First-principles data

- CuCeBaS3 (Cmcm): r2SCAN+rVV10 number of 5p electrons per barium atom in filled states 6.0, VBM-referenced center of mass of the occupied Ba 5p partial DOS -13.90 eV, number of 5d electrons per cerium atom in filled states 1.9, number of 4f electrons per cerium atom in filled states 1.3, VBM-referenced center of mass of the occupied Ce 4f partial DOS -0.30 eV, number of 3d electrons per copper atom in filled states 9.7
- ZnCd5O6 (C2/m): r2SCAN formation energy per atom -1.28 eV atom⁻¹
- interface of Ga0.5625In0.4375P with Ga0.875In0.125P, pseudomorphic on Ga0.5625In0.4375P(001): HSE06+SOC conduction band offset (Ga0.875In0.125P relative to Ga0.5625In0.4375P) -0.0514 eV, valence band offset (Ga0.5625In0.4375P relative to Ga0.875In0.125P) -0.135 eV, computed band gap of Ga0.5625In0.4375P 1.99 eV, computed band gap of Ga0.875In0.125P 1.81 eV
- CaEu(OH)2Cl2 (P3m1): r2SCAN magnetization 0.60 T
- AgCu2La (Cmcm): r2SCAN free-carrier plasma frequency 3.65 eV, √⟨v_F²⟩ 4.64 ×10⁵ m/s, ρλ 18.3 ×10⁻¹⁶ Ω m², minimum unscreened plasma frequency 3.34 eV, maximum plasma frequency 3.88 eV, resistivity × MFP along the best axis 15.7 ×10⁻¹⁶ Ω m²
- MnLaN2 (Pmmn), at a temperature of 300 K: r2SCAN lattice thermal conductivity κL in the a direction 6.7 W/(m K), κph ∥ b 12 W/(m K), κL,c 6.2 W/(m K)
- PtNi (Amm2), uniaxial strain ε = +1% along [001]: TASK electronic density of states near the Fermi level (within about 0.2 eV) 1.377 states/eV per atom, spin polarization ratio near the Fermi energy -80.53 %, largest on-site spin moment 0.980 μB [observed: unstrained Ni0.5Pt0.5 (alloy, Fm-3m): ordered moment = 0.28 μB (for Ni, magnetic diffuse neutron scattering)]
- C11H17NSe3 (P1): r2SCAN+D3(BJ) (remark: doubtful) reciprocal of the direction-averaged inverse hole effective mass 5.490 m₀
- ZnLa4Se3 (I4/mmm): r2SCAN+rVV10 unscreened free-carrier plasma energy ħω_p 2.22 eV, smallest eigenvalue of the unscreened plasma frequency tensor 2.07 eV, lowest plasmon energy 11.52 eV, localised surface plasmon Q factor (−ε1/ε2) for 633 nm light 0.27, solar absorptance of an opaque sample 54 %, visible light transmittance of a 10 nm film 56 %
- Ti3Sr4O10 (I4/mmm): r2SCAN E(VB) − E(VB−1) 0.00 eV
- Sc2Ni2Zn (P4/mbm): r2SCAN shortest Ni–Ni distance 2.41 Å, nearest-neighbour Sc–Ni distance 2.56 Å, nearest-neighbour Ni–Zn distance 2.68 Å
- Nb3B4 (Immm), shear strain of +3% between the [010] and [100] directions: r2SCAN electronic density of states near the Fermi level (within about 0.2 eV) 0.278 states/eV per atom, strain energy 7.404 meV atom⁻¹, shear stress 7.574 GPa
- SnInAg6 (P-6m2): r2SCAN V/N 18.6 Å³/atom
- SrHBr3 (Pna21): r2SCAN+rVV10 average Sr Bader charge 1.61 e, average H Bader charge 0.25 e, average Br Bader charge -0.62 e
- AlTaO4 (aluminum orthotantalate) (C2/m): r2SCAN second-order elastic constant C11 314 GPa, second-order elastic constant C12 138 GPa, second-order elastic constant C13 129 GPa, second-order elastic constant C22 375 GPa, second-order elastic constant C23 101 GPa, second-order elastic constant C33 396 GPa
- Ge6TeSe3S2 (P1), -1% (001) biaxial strain: PBEsol lattice parameter a 6.710 Å, lattice constant b 6.738 Å, lattice parameter c 6.860 Å, density 5.539 g/cm^3, mean NN distance 2.566 Å, distance from germanium to the closest atom in its first coordination shell 2.471 Å
- TiHf2Al (P4/mmm): MACE-MPA-0 (machine-learned potential) V/N 19.3 Å³/atom
- SnRh2P (Pmmn): r2SCAN V/N 16.4 Å³/atom
- CoPt4Cu2 (Cmmm): r2SCAN V/N 13.8 Å³/atom
- RuTlOCl4 (C2/m): r2SCAN+rVV10 net spin moment 0.00 μB per atom
- Ruddlesden-Popper Ba2SnO4 (I4/mmm), F on O's site, site 4e at 0 0 0.16: r2SCAN with HSE06 band edges no. of unpaired electrons for defect charge +1 0.00, no. of unpaired electrons for defect charge 0 1, no. of unpaired electrons for defect charge -1 0.00
- L12 Co3Ta (Pm-3m), uniaxial strain ε = -1.5% along [111]: PBEsol+DMFT long-time d-shell moment in the paramagnet (maximum over sites) 0.206 μB, maximum instantaneous local moment of a d shell 1.437 μB, QP mass enhancement 1.478
- Sr3Zn2Ge4 (C2/m): r2SCAN abs. cross section per particle volume (small sphere in water, 400–700 nm) 12 μm²/μm³, abs. cross section per particle volume (small sphere in water, 700–1350 nm) 5.3 μm²/μm³
- Zn4NbZr5 (P4/mmm): r2SCAN mean Zr Bader volume 17.1 Å3, mean Nb Bader volume 22.6 Å3, mean Zn Bader volume 20.1 Å3
- CdZnAg2Sc4 (C2/m): PBEsol formation energy per atom -0.32 eV atom⁻¹
- ZnSr2SbN (10-1) surface (P21/m), Sb termination above Sr: r2SCAN+rVV10 surface energy γ 0.83 J m-2
- half-Heusler BiCoHf (F-43m), at a temperature of 300 K: r2SCAN 50% thermal conductivity accumulation frequency 80 1/cm, 90% thermal conductivity accumulation frequency 128 1/cm
- MgBiIO6 (P312): r2SCAN average vibrational frequency of the bismuth atoms 91 1/cm, average vibrational frequency of the magnesium atoms 346 1/cm, average vibrational frequency of the iodine atoms 274 1/cm, average vibrational frequency of the oxygen atoms 438 1/cm
- ScCuGe (P-62m): r2SCAN vibrational contribution to the free energy at 50 K 33 meV atom⁻¹, vibrational contribution to the free energy at 100 K 30 meV atom⁻¹, vibrational contribution to the free energy at 200 K 13 meV atom⁻¹, vibrational contribution to the free energy at 298 K -14 meV atom⁻¹, vibrational contribution to the free energy at 600 K -141 meV atom⁻¹, vibrational contribution to the free energy at 1000 K -368 meV atom⁻¹
- PrCe2K3S6 (C2/m): r2SCAN+rVV10 (remark: 4f levels left out) E above hull 0.0 meV atom⁻¹, density 3.62 g/cm^3, net magnetic moment excluding Pr 4f moments 2 μB per formula unit
- PaRb3Ge2O8 (P-3m1): r2SCAN E above hull 24 meV atom⁻¹, atomization energy per atom 5.19 eV atom⁻¹, density 5.00 g/cm^3, formation enthalpy with spin-orbit coupling -2.410 eV atom⁻¹
- AlCoFe7Nb3 (P3m1): r2SCAN second-order elastic constant C11 297 GPa, second-order elastic constant C12 117 GPa, second-order elastic constant C13 107 GPa, second-order elastic constant C33 312 GPa, second-order elastic constant C44 73.6 GPa, second-order elastic constant C14 5.2 GPa